Simulation summary

According to HSE, TiSiO₄ (titanium orthosilicate) (space group Pmmm) (-1% biaxial strain in the (001) plane) has a calculated smallest direct gap of 2.913 eV.

In experiments on unstrained SiO2 (P42/mnm), the optical gap is 8.75 eV (single crystal, 290 K, optical absorption threshold). According to EV93, SiO₂ (silicon(IV) oxide) (space group C2) (+1.5% uniaxial strain along [100]) has a calculated smallest direct gap of 5.721 eV.

According to HSE, ZrGeO₄ (zirconium orthogermanate) (space group Cmmm) (-0.75% biaxial strain in the (010) plane) has a calculated smallest direct gap of 3.172 eV.

At the HISS level, LuGaAl₂O₆ (space group R3m) shows a calculated smallest direct gap of 5.686 eV.